First-principles data

crystal, space group, case, theory, result, measured
trigonal Ni₃AgCu₂, #156, -, PBEsol+DMFT, electronic specific heat coefficient C_el/T 46.452 mJ/(mol K²), -
monoclinic Sr₃Ag₂Bi₄, #12, -, r2SCAN+rVV10, energy above the ground-state hull 72 meV per atom; cohesive energy 3.13 eV atom⁻¹; electronic density of states at the Fermi level N(E_F) 0.09 per eV per atom; bare Sommerfeld coefficient 1.89 mJ/(mol K²); density ρ 7.80 g/cc; E_form (SOC) -0.639 eV atom⁻¹, -
hexagonal Y₃Mg₃PdAu₂, #189, -, r²SCAN, energy above the ground-state hull 1 meV per atom; cohesive energy 3.88 eV atom⁻¹; electronic density of states at the Fermi level N(E_F) 0.81 per eV per atom; bare Sommerfeld coefficient 17.10 mJ/(mol K²); density ρ 6.94 g/cc; E_form (SOC) -0.743 eV atom⁻¹, -
rhombohedral CuNi₂GeO₆, #146, -, r2SCAN+U, energy above the ground-state hull 84 meV per atom; electronic density of states at the Fermi level N(E_F) 0.15 per eV per atom; bare Sommerfeld coefficient 3.5 mJ/(mol K²); density ρ 6.16 g/cc, -
cubic Mg₂LuAg, #216, -, GGA-PBEsol, lowest optical-branch frequency at the BZ center (negative for an imaginary mode) 97.29 1/cm; α_V/3 (300 K) 19.17 ppm/K; Grüneisen parameter at 300 K 1.771; isobaric heat capacity C_p at T = 300 K 99.16 J/(mol K); entropy S at T = 298.15 K 156.20 J/(mol K), -
monoclinic Rh₂WO₇, #4, -, "PET-OMat, harmonic, at constant volume, on a structure that the potential relaxed and DFT didn't", harmonic phonon heat capacity at 298 K calculated with a machine-learned potential 183 J/(mol K), -
Ca3Ni4Zn4, I-43m, -, r²SCAN, energy above the ground-state hull 0.0 meV per atom; cohesive energy 3.06 eV atom⁻¹; electronic density of states at the Fermi level N(E_F) 0.74 per eV per atom; bare Sommerfeld coefficient 19.1 mJ/(mol K²); density ρ 5.20 g/cc, -
monoclinic Ni₆Ga₂Al, #12, -, PBEsol+DMFT, electronic specific heat coefficient C_el/T 19.035 mJ/(mol K²), -
NiIr3, I4/mmm, -, r²SCAN, energy above the ground-state hull 58 meV per atom; cohesive energy 6.46 eV atom⁻¹; electronic density of states at the Fermi level N(E_F) 0.88 per eV per atom; bare Sommerfeld coefficient 8.32 mJ/(mol K²); density ρ 19.55 g/cc; E_form (SOC) 0.034 eV atom⁻¹, -
TaNbZn2, P4/mmm, -, r²SCAN, energy above the ground-state hull 99 meV per atom; cohesive energy 4.41 eV atom⁻¹; electronic density of states at the Fermi level N(E_F) 0.41 per eV per atom; bare Sommerfeld coefficient 3.84 mJ/(mol K²); density ρ 10.63 g/cc; E_form (SOC) -0.076 eV atom⁻¹, -
Fr2AlTe3O12, R-3m, -, r²SCAN, energy above the ground-state hull 16 meV per atom; electronic density of states at the Fermi level N(E_F) 0.30 per eV per atom; bare Sommerfeld coefficient 13.0 mJ/(mol K²); density ρ 6.71 g/cc; E_form (SOC) -1.492 eV atom⁻¹, -
orthorhombic KMoO₂(AsO₄), #62, -, r²SCAN, constant-volume heat capacity at 50 K 34.2 J/(mol K); constant-volume heat capacity at 100 K 80.1 J/(mol K); constant-volume heat capacity at 200 K 135.0 J/(mol K); constant-volume heat capacity at 298 K 165.6 J/(mol K); constant-volume heat capacity at 600 K 203.4 J/(mol K); constant-volume heat capacity at 1000 K 216.0 J/(mol K), -
tetragonal Ba₂RhPd₃Sb₄, #115, -, r²SCAN, energy above the ground-state hull 23 meV per atom; cohesive energy 4.03 eV atom⁻¹; electronic density of states at the Fermi level N(E_F) 0.56 per eV per atom; bare Sommerfeld coefficient 13.1 mJ/(mol K²); density ρ 8.08 g/cc; E_form (SOC) -0.827 eV atom⁻¹, -
hexagonal GeSb₂Te₄, #166, -, r2SCAN+rVV10, static bulk modulus B_0 34 GPa; bulk modulus at 0 K 33 GPa; bulk modulus at 300 K 28 GPa; constant-pressure heat capacity at 300 K 176.4 J/(mol K); mass-specific heat capacity at 300 K 0.214 kJ/(kg K), -
orthorhombic ScAu₂Sn, #63, -, r²SCAN, energy above the ground-state hull 84 meV per atom; cohesive energy 4.13 eV atom⁻¹; electronic density of states at the Fermi level N(E_F) 0.27 per eV per atom; bare Sommerfeld coefficient 2.48 mJ/(mol K²); density ρ 11.34 g/cc; E_form (SOC) -0.614 eV atom⁻¹, -
monoclinic Sr₂NdRuO₆, #14, temperature: 1000, "self-consistent phonons (a learned potential corrected by r2SCAN, on DFT's structure as the potential relaxed it when warm)", "vibrational free energy F_vib at T = 1000 K (SCPH, r²SCAN-corrected ML potential) -269.2 meV per atom; vibrational entropy at 1000 K by SCPH in a potential corrected to r2SCAN 519 J/(mol K); lowest temperature of dynamical stability from SCPH with an r2SCAN-corrected MLIP 0.0 K; anharmonicity measure σ^A at 1000 K without zero-point motion (SCPH, r2SCAN-corrected potential) 0.38", -
Ti2InN, P63/mmc, -, PBEsol+DMFT, electronic specific heat coefficient C_el/T 7.344 mJ/(mol K²), -
rock-salt ThN, -, -, "r2SCAN, harmonic", r2SCAN first phonon gap ω_top/ω_bottom (no gap = 1) 1.87; zero-point energy E_ZP from r2SCAN phonons 40.1 meV per atom; phonon entropy at 298 K calculated with r2SCAN 59.0 J/(mol K), "standard entropy 56.06 J/(mol K) (298.15 K, National Bureau of Standards selected value)"
Ca2Ir2Zn3Ga, Cm, -, r²SCAN, energy above the ground-state hull 52 meV per atom; cohesive energy 3.67 eV atom⁻¹; electronic density of states at the Fermi level N(E_F) 0.36 per eV per atom; bare Sommerfeld coefficient 6.72 mJ/(mol K²); density ρ 7.98 g/cc; E_form (SOC) -0.449 eV atom⁻¹, -
Y2GaSnGe, Pmmn, -, r²SCAN, energy above the ground-state hull 69 meV per atom; cohesive energy 4.39 eV atom⁻¹; electronic density of states at the Fermi level N(E_F) 0.44 per eV per atom; bare Sommerfeld coefficient 5.20 mJ/(mol K²); density ρ 6.27 g/cc; E_form (SOC) -0.745 eV atom⁻¹, -
cubic ScZrNi₂, #225, -, GGA-PBEsol, lowest optical-branch frequency at the BZ center (negative for an imaginary mode) 69.32 1/cm; α_V/3 (300 K) 14.48 ppm/K; Grüneisen parameter at 300 K 2.246; isobaric heat capacity C_p at T = 300 K 101.00 J/(mol K); entropy S at T = 298.15 K 159.28 J/(mol K), -
hexagonal EuPd₂Al₃, #191, -, r²SCAN, energy above the ground-state hull 0.0 meV per atom; cohesive energy 4.33 eV atom⁻¹; electronic density of states at the Fermi level N(E_F) 0.73 per eV per atom; bare Sommerfeld coefficient 10.38 mJ/(mol K²); density ρ 6.75 g/cc, -
AgZn2MnSe4, I-42m, -, r²SCAN, constant-volume heat capacity at 50 K 77.6 J/(mol K); constant-volume heat capacity at 100 K 140.8 J/(mol K); constant-volume heat capacity at 200 K 180.8 J/(mol K); constant-volume heat capacity at 298 K 190.4 J/(mol K); constant-volume heat capacity at 600 K 197.6 J/(mol K); constant-volume heat capacity at 1000 K 198.4 J/(mol K), -
orthorhombic ReRu₄Co₃, #35, P = 1.5 GPa, PBEsol+DMFT, electronic specific heat coefficient C_el/T 32.352 mJ/(mol K²), -